Gallium replacing germanium (Ga<sub>Ge</sub>) in monoclinic Sr<sub>2</sub>GeO<sub>4</sub> (strontium orthogermanate) in P2<sub>1</sub>/c (on 1 of 4 sublattice sites) was studied in DFT-r2SCAN, where its substitutional energy equals 2.05 eV.

Within the Boltzmann equation for a metal (r2SCAN, scaled by Ziman's formula, with PBEsol's spin-orbit correction), tetragonal HfTaSe in P4/nmm (spin-orbit: if heavy) is found to have a r2SCAN Ziman electron-phonon resistivity at 77 K, SOC-corrected where applicable of 12.16 μΩ-cm.

triclinic CsGaCl<sub>3</sub> in P-1 was studied in r2SCAN+rVV10, where its EFG V<sub>zz</sub> (Cs) equals 2.41 ×10²¹ V/m², its Cs quadrupolar asymmetry parameter η<sub>Q</sub> equals 0.85, its Cs quadrupolar coupling magnitude equals 0.200 MHz, its maximum cesium nuclear quadrupole resonance (NQR) frequency equals 0.040 MHz, its EFG V<sub>zz</sub> (Ga) equals -9.83 ×10²¹ V/m² and its Ga quadrupolar asymmetry parameter η<sub>Q</sub> equals 0.31.

tetragonal Y<sub>4</sub>ZnSe<sub>3</sub> in I4/mmm was studied in DFT-HSE06, where its theoretical bandgap equals 0.00 eV.

Within DFT-HSE06, trigonal Hf(HPO<sub>3</sub>)<sub>2</sub> in P-3m1 is found to have a theoretical bandgap of 6.71 eV.

Within r2SCAN+rVV10, orthorhombic Ca<sub>4</sub>AsNTe in Cmcm is found to have a mean Ca Bader volume of 14.2 Å3, a mean As Bader volume of 47.0 Å3, a mean N Bader volume of 18.4 Å3 and a mean Te Bader volume of 48.2 Å3.

Experiment gives unstrained Al2Se3 (Cc) a volume of 24.63 Å³/atom (diffraction). Within DFT-PBEsol, monoclinic Al<sub>2</sub>Se<sub>3</sub> (dialuminum triselenide) in Cc ((001) in-plane biaxial strain of -1%) is found to have an atomic volume of 24.1 Å^3/atom.

orthorhombic ZnAl<sub>3</sub> in Cmmm was studied in DFT-r2SCAN, where its plasma frequency equals 10.39 eV, its r.m.s. Fermi speed equals 13.9 ×10⁵ m/s, its ρ<sub>0</sub> × λ equals 6.64 ×10⁻¹⁶ Ω m², its ħω_p,min equals 10.27 eV, its largest principal plasma frequency equals 10.50 eV and its ρλ product along the best axis equals 6.50 ×10⁻¹⁶ Ω m².

Within DFT-r2SCAN, cubic ScPd<sub>2</sub>Cu in Fm-3m is found to have an ε<sub>2</sub>^inter(3 eV) of 15 and an ε<sub>2</sub>^inter(5 eV) of 6.9.

monoclinic GaAlBSb<sub>3</sub> in Cm was studied in DFT-PBEsol, where its Θ<sub>D</sub> (elastic) equals 308.9 K.

The (112) face of tetragonal NiB (nickel monoboride) in I4<sub>1</sub>/amd was studied in the study of adsorption in HSE06 (starting from r2SCAN's structures), where its hybrid-DFT (HSE06) adsorption energy for *H equals -0.38 eV, its E<sub>ads</sub> of CO (HSE06) equals -1.15 eV and its HSE06 adsorption energy of H relative to that of CO equals 0.77 eV.

Within DFT-r2SCAN, Pd3Cu in Pm-3m is found to have an elastic constant C<sub>11</sub> of 222 GPa, an elastic constant C<sub>12</sub> of 159 GPa and an elastic constant C<sub>44</sub> of 75.3 GPa.

Within r2SCAN+rVV10 shifted to the HSE06 gap, tetragonal NH<sub>4</sub>TlCl<sub>4</sub> in I4<sub>1</sub>/a is found to have an ordinary refractive index at 589 nm of 1.84 and a RI at 589 nm (along c) of 1.82.

Ba2VS3F2 in Pnma was studied in DFT-r2SCAN, where its linear pressure coefficient of E<sub>g</sub> equals -14.2 meV/GPa, its theoretical derivative of the band gap with respect to ln V equals 0.62 eV, its theoretical logarithmic volume derivative of the minimum direct bandgap equals 0.67 eV, its volume scaling exponent of the magnetic moment equals 0.35 and its hydrostatic bulk modulus equals 43.3 GPa.

Within HSE06 with spin–orbit coupling, positive charge carriers (holes) in monoclinic LiY<sub>3</sub>Si<sub>2</sub>O<sub>8</sub>F<sub>2</sub> in C2/c (remark: The holes are so heavy that they may hop rather than move in bands, which the calculation assumes) is found to have a thermopower at 600 K for a doping level of 1e+18 cm⁻³ of 775 μV K⁻¹, a thermopower at 600 K for a doping level of 1e+19 cm⁻³ of 577 μV K⁻¹, a thermopower at 600 K for a doping level of 1e+20 cm⁻³ of 379 μV K⁻¹ and a thermopower at 600 K for a doping level of 1e+21 cm⁻³ of 181 μV K⁻¹.

tetragonal TaV<sub>2</sub>Co<sub>5</sub> in I4/mmm was studied in DFT-r2SCAN, where its mean Ta Bader volume equals 13.5 Å3, its mean V Bader volume equals 9.9 Å3 and its mean Co Bader volume equals 13.0 Å3.